Simulation summary

| Compound | Symmetry | System | Functional | Remark | Result | expt. |
|---|---|---|---|---|---|---|
| GaS on PtTeSe | - | - | r2SCAN+rVV10 | - | binding energy Eb 13.4 meV/Å²; d_interlayer 3.46 angstrom; interlayer dipole step -0.130 eV | - |
| MgSb2 | I4122, no. 98 | - | r2SCAN | - | B0 33 GPa | - |
| TiRu2Pt2Al3 | P4mm | (110) surface, 10.9 Å film | r2SCAN+SOC | - | calculated energy gap 0.00 eV | - |
| Sr3TeS2 | P-3m1 | - | r2SCAN+rVV10 | - | mean atomic volume 30.2 Å³/atom | - |
| CuPt2S4 | P2/m, no. 10 | v_Pt defect, Wyckoff position 1h (0.5, 0.5, 0.5), at the chemical potential limit most favourable to the defect | r2SCAN with HSE06 band edges | further charges may be stable | formation energy at the VBM for charge state +1 2.19 eV; formation energy at the VBM for charge state -2 2.70 eV | - |
| SrRu2Ge2B | P4/mmm, no. 123 | - | r2SCAN | - | G-modulus 89.9 GPa; modulus of elasticity in tension 219 GPa; negative ratio of transverse to axial strain 0.22; crystallographic density Dx 7.46 g/cc; bulk modulus 122 GPa; universal elastic anisotropy index 0.52 | - |
| CoIn6 | P4/mmm, no. 123 | - | PBEsol+DMFT | - | largest screened d-shell local moment in the paramagnetic phase 0.328 μ_B; maximum instantaneous local moment of a d shell 1.428 μ_B; mass enhancement m*/m 1.293 | - |
| MgTi2O5 | C2/c, no. 15 | - | r2SCAN | - | slope of Eg versus pressure 11.6 meV/GPa; calculated dE_g/d ln V -2.05 eV; calculated direct-gap volume deformation potential aV -2.26 eV; bulk modulus 176 GPa | MgTi2O5 (Cmcm): bulk modulus = 167 GPa (single crystal, high-pressure single-crystal X-ray diffraction to 8 GPa) |
| K2LiAlCl6 | Fm-3m, no. 225 | - | r2SCAN | - | Bader volume averaged over K sites 21.5 Å3; Bader volume averaged over Li sites 3.7 Å3; Bader volume averaged over Al sites 4.2 Å3; Bader volume averaged over Cl sites 30.1 Å3 | - |
| Li3SmAs2 | P-3m1 | - | r2SCAN | 4f levels left out | ΔE_hull 0.0 meV per atom; crystallographic density Dx 4.92 g/cc | - |
| cubic NaCl (100)/orthorhombic BaSi2O5 (100) junction | - | - | r2SCAN+rVV10 with HSE06 band edges | - | VBO (NaCl − BaSi2O5) 0.0483 eV; CBO (NaCl − BaSi2O5) 0.0531 eV | - |
| NbRh2Al | Fm-3m, no. 225 | - | BLYP | - | electronic DOS in a window of about ±0.2 eV centered on the Fermi energy 1.359 states/eV per atom; Fermi-surface average of vF 2.004 10⁵ m/s | - |
| LiFeGe2O6 | C2/c | at 600 K | r2SCAN+U | - | κ_lat (a axis) 2.4 W m⁻¹ K⁻¹; κph ∥ b 2.5 W m⁻¹ K⁻¹; c-axis lattice thermal conductivity 3.7 W m⁻¹ K⁻¹ | - |
| CaCoPt2Si2 | Cmmm, no. 65 | - | r2SCAN | - | mean atomic volume 15.5 Å³/atom | - |
| ZrVNbN3 | P3m1, no. 156 | - | HSE12s | - | calculated energy gap 0.00 eV | - |
| Sr3W2O9 | R-3c, no. 167 | - | r2SCAN | has imaginary modes | most negative vibrational frequency of the lattice -106 cm⁻¹; high-frequency edge of the phonon DOS 881 cm⁻¹ | - |
| ordered ZnSn0.5Ge0.5N2 | I-4, no. 82 | temp. 600 K | r2SCAN | - | κ_lat (a axis) 20 W m⁻¹ K⁻¹; κph ∥ b 20 W m⁻¹ K⁻¹; c-axis lattice thermal conductivity 20 W m⁻¹ K⁻¹ | - |
| PbSn3Se2S2 | Cmmm, no. 65 | - | HSE06 | - | calculated energy gap 0.26 eV | - |
| La2ScRh4P3 | P-4m2, no. 115 | - | r2SCAN | - | real relative permittivity (n² − k²) at 633 nm 10; imaginary part of the dielectric constant at a wavelength of 633 nm 15 | - |
| NaMnSb | P4/nmm | - | r2SCAN | - | minimum manganese–antimony bond distance d_min 2.77 angstrom; minimum sodium–antimony bond distance d_min 3.23 angstrom | - |
| stannite-type Cu2ZnGeS4 | - | Cu 2p photoelectron line, reference: copper, in space group 225 | r2SCAN | - | core-electron binding energy (CEBE) measured from the VB top 932.43 eV; core-electron binding energy shift (ΔCEBE) -0.27 eV; initial-state CLS -1.19 eV; final-state part of the XPS binding energy shift 0.92 eV | - |
| beta-Zr2O(PO4)2 | - | positive charge carriers (holes) | r2SCAN + SOC | - | peak τ-scaled power factor σS²/τ at 300 K 10 ×10¹⁰ W/(m K² s); peak τ-scaled power factor σS²/τ at 600 K 19 ×10¹⁰ W/(m K² s); peak τ-scaled power factor σS²/τ at 900 K 21 ×10¹⁰ W/(m K² s) | - |
| C22H42 | P-1, no. 2 | - | r2SCAN+rVV10 | - | elastic constant C11 15.1 GPa; elastic constant C12 6.5 GPa; elastic constant C13 7.2 GPa; elastic constant C22 22.6 GPa; elastic constant C23 8.9 GPa; elastic constant C33 19.8 GPa | - |
| HfZrNbTe6 | P3m1 | - | r2SCAN+rVV10 | - | lowest zone-center optical phonon frequency (negative if imaginary) 19.75 cm⁻¹ | - |
| TiCrMo2C2N2 | P-3m1 | 2 + 2 superlattice | r2SCAN-L | - | calculated energy gap 0.00 eV | - |
| Sc2InSe4 | Cmcm, no. 63 | - | r2SCAN | - | L* 65; colour parameter a* 0.00; CIELAB b* (+ yellow, − blue) -6; metric chroma C*ab 6 | - |
| ordered Bi2Te2Se0.5S0.5 | P2/m, no. 10 | - | HISS | - | calculated lowest direct bandgap 0.887 eV | - |
| Sr2RhRuO6 | R-3 | at 300 K | r2SCAN | - | median mean free path of heat-carrying phonons 2.0 nm; median phonon group velocity (heat-carrying modes) 2.6 km s⁻¹; median lifetime of the phonons responsible for heat conduction 0.95 ps | - |
| MgZr2Ni2 | P4/mbm | - | r2SCAN | - | real relative permittivity (n² − k²) at 633 nm -0.92; imaginary part of the dielectric constant at a wavelength of 633 nm 21 | - |
| W2Ga2Al2Si | C2/m, no. 12 | - | r2SCAN | - | G-modulus 110 GPa; modulus of elasticity in tension 272 GPa | - |
| Sr3Mg2Cu2P4 | P-3m1, no. 164 | - | r2SCAN | - | electron effective mass for density of states calculations 1.5 m_0; effective density of states in the conduction band at 300 K 4.5e+19 cm⁻³; spacing of the two lowest CBs 0.06 eV; effective mass of holes 0.35 m_0; DOS effective mass m*_DOS (holes) 0.98 m_0; Nv at 300 K 2.4e+19 cm⁻³ | - |
| AuSbSe | Pm, no. 6 | - | r2SCAN | - | per-atom electron population of the occupied Au(5d) states 9.6; barycentre of the filled part of the Au 5d band referenced to the Fermi energy -4.73 eV; per-atom electron population of the occupied Sb(5s) states 1.9; barycentre of the filled part of the Sb 5s band referenced to the Fermi energy -9.32 eV; per-atom electron population of the occupied Sb(5p) states 3.0; barycentre of the filled part of the Sb 5p band referenced to the Fermi energy -3.75 eV | - |